Simulation summary

Within PBEsol, tetragonal LiZnBN2 (I-4m2) is found to have a volume per atom of 11.9 Å3/atom. Within r2SCAN, Sc3Ga3Al2 (Cmcm) is found to have a Sc 3d PDOS at EF (states/eV/Sc atom) of 1.09, a Ga 4s PDOS at EF (states/eV/Ga atom) of 0.030, a Ga 4p PDOS at EF (states/eV/Ga atom) of 0.27 and an Al 3p PDOS at EF (states/eV/Al atom) of 0.23. In experiments on BeSe (F-43m), the electronic permittivity is 6.1. wurtzite BeSe (P63mc) was studied in r²SCAN shifted to the HSE06 gap, where its long-wavelength index of refraction equals 2.35, its high-frequency dielectric constant equals 5.53, its RI at 589 nm equals 2.43, its Δn (long-wavelength limit) equals 0.024, its optical anisotropy Δn (589 nm) equals 0.028 and its Abbe number Vd equals 25. When Ga0.75Al0.25As (alloy, F-43m) is measured, the band gap is 1.81 eV (film, 300 K, direct, reflectivity). Within BEEF-vdW, Ga3AlAs4 (Pmm2) is found to have a calculated E_gap of 0.46 eV. monoclinic AgBS2 (C2/c) (-3% (001) biaxial strain, out-of-plane dimension fixed) was studied in rVV10 (remark: without LO-TO splitting), where its ω_max(Γ) equals 793 cm-1. Within r2SCAN, the (11-20) surface plane of rhombohedral PtFeO2 (R-3m) (6.9 Å slab) is found to have an electron work function of 4.43 eV. Within r²SCAN+SOC, free carriers (electrons) in trigonal Zn3In2S6 (P3m1) (remark: The undoped crystal's own electrons and holes change the coefficient by 10 μV/K or more up to 10¹⁸ per cm³ at 600 K and up to 10¹⁹ at 900 K, and the second set's often at heavier doping and lower temperature too. Those values hang on the gap, and on giving electrons and holes the same relaxation time. r2SCAN usually makes a gap too narrow. HSE06 gives these bands a gap of 0.74 eV) is found to have a S (900 K, doping 1e+18 cm⁻³) of -115 μV/K, a S (900 K, doping 1e+19 cm⁻³) of -182 μV/K and a S (900 K, doping 1e+20 cm⁻³) of -125 μV/K. La2Pd4GaAl (P-3m1) was studied in r2SCAN, where its per-atom electron population of the occupied Ga(4s) states equals 1.2, its occupied Ga 4s band center relative to the Fermi level equals -6.84 eV, its per-atom electron population of the occupied Ga(4p) states equals 2.1, its occupied Ga 4p band center relative to the Fermi level equals -2.84 eV, its per-atom electron population of the occupied Al(3p) states equals 2.0 and its occupied Al 3p band center relative to the Fermi level equals -2.82 eV. RhPtZn2 (P4/mmm) was studied in r2SCAN, where its ΔEf equals -0.56 eV per atom. Within r2SCAN, tetragonal CaY2Pd2 (P4/mbm) is found to have an imaginary dielectric function ε2 (interband only) at 0.5 eV of 86, an imaginary dielectric function ε2 (interband only) at 0.75 eV of 52, an imaginary dielectric function ε2 (interband only) at 1 eV of 37, an imaginary dielectric function ε2 (interband only) at 1.25 eV of 25, an imaginary dielectric function ε2 (interband only) at 1.5 eV of 19 and an imaginary dielectric function ε2 (interband only) at 2 eV of 12. InPt2Te3 (P-3m1) was studied in mBEEF, where its density of states within about 0.2 eV of the Fermi energy equals 0.395 states/eV per atom. tetragonal Zr2CoNiSb2 (P-4m2) was studied in r²SCAN+rVV10, where its density of states within about 0.2 eV of the Fermi energy equals 0.425 states/eV per atom.